Computed values

tetragonal Pt3CuAl8 (I4/mmm) was studied in LDA, where its formation energy equals -0.73 eV/atom.

rhombohedral NaBa2NH2 (R-3m) was studied in r²SCAN+rVV10, where its formation energy equals -0.56 eV/atom.

Within PBE+U, FeCl3 (R-3) is found to have a formation energy of -1.06 eV/atom. As measured, FeCl3 (molysite, R-3) has a formation enthalpy of -399.5 kJ/mol (298.15 K).

tetragonal GeS2 (P42/nmc) was studied in r²SCAN+D4, where its formation energy equals -0.37 eV/atom. In the lab, GeS2 (P21/c) shows a formation enthalpy of -125 kJ/mol (at 298 K, by fluorine bomb calorimetry).